Ti<sub>3</sub>GeO<sub>8</sub> (C222), antimony atom occupying a germanium lattice site, at the allowed chemical potentials that minimize its formation energy | r2SCAN with HSE06 band edges (remark: further charges may be stable) | formation energy with Fermi level in mid gap -0.99 eV
La2PdGe3 (Fmmm) | DFT (r2SCAN) | resistivity times mean free path along worst axis 30.0 ×10⁻¹⁶ Ω m²
Cu<sub>2</sub>GaBTe<sub>4</sub> (I-4), uniaxial strain ε = -0.5% along [100] | r2SCAN+D4 | volume 24.1 Å³/atom
Na3CaMg3AlF14 (R-3m) | DFT (r2SCAN) | elastic constant (C11) 140 GPa | elastic constant (C12) 48.4 GPa | elastic constant (C13) 44.2 GPa | elastic constant (C33) 152 GPa | elastic constant (C44) 46.6 GPa | elastic constant (C14) 1.3 GPa
pyrochlore Lu2V2O7 (Fd-3m) | r2SCAN+U | Curie temperature 60 K | mean field temperature 86 K | Curie Weiss temperature 86 K | magnon bandwidth 59 meV | spin wave stiffness 103 meV Å² | exchange stiffness 0.68 pJ/m; vs lab value: Curie temperature = 74 K (pyrochlore), Curie-Weiss temperature = 97.4 K (from the high-temperature magnetic susceptibility, on a powder)
Ni<sub>12</sub>SiAs<sub>3</sub> (P4/mmm) | DFT (r2SCAN) | resistivity times mean free path along worst axis 24.7 ×10⁻¹⁶ Ω m² | spin polarisation of current 21 %
ordered BeS<sub>0.5</sub>Se<sub>0.5</sub> (I-42d), 5 GPa | DFT (r2SCAN) | lowest optical phonon at the zone centre (negative if imaginary) 166.4 cm⁻¹ | mean lattice thermal conductivity at 300 K 67.87 W/(m K) | lattice thermal conductivity across the c axis at 300 K 67.17 W/(m K) | lattice thermal conductivity along the c axis at 300 K 69.29 W/(m K) | mean lattice thermal conductivity at 300 K with a single isotope of each element 89.18 W/(m K)
Ag2IF·H2O (P21) | r2SCAN+rVV10 (remark: without LO-TO splitting) | top optical phonon 3227 cm-1
Mo<sub>2</sub>SiP (Imm2) | DFT (r2SCAN) | reflectance (450 nm) 53 % | reflectance (550 nm) 47 % | reflectance (633 nm) 46 % | reflectance (650 nm) 47 %
yttrium borate (R-3c), at 600 kelvin | DFT (r2SCAN) | frequency below which heat is carried in 100 nm grains (50%) 96 cm-1 | frequency below which heat is carried in 100 nm grains (90%) 245 cm-1
rhodochrosite (MnCO3) (R-3c) | optB88-vdW | elastic constant C33 122 GPa | elastic constant C44 40.8 GPa | elastic constant C66 59.8 GPa; vs lab value: C33 = 133 GPa (Brillouin scattering), C44 = 44.5 GPa (Brillouin scattering), C66 = 66 GPa (Brillouin scattering)
ZnS (F-43m), Ru migration by the interstitial mechanism, zinc-blende, charge +2 | DFT (r2SCAN) (remark: If the spin changes on the way, to 2 unpaired electrons, the barrier in r2SCAN in the smaller cell could be as low as 1.80 eV; If the spin changes on the way, to 4 unpaired electrons, the barrier in r2SCAN could be as low as 1.71 eV; If the spin changes on the way, to 4 unpaired electrons, the barrier in HSE06 could be as low as 1.87 eV) | migration barrier (in all three dimensions) 2.13 eV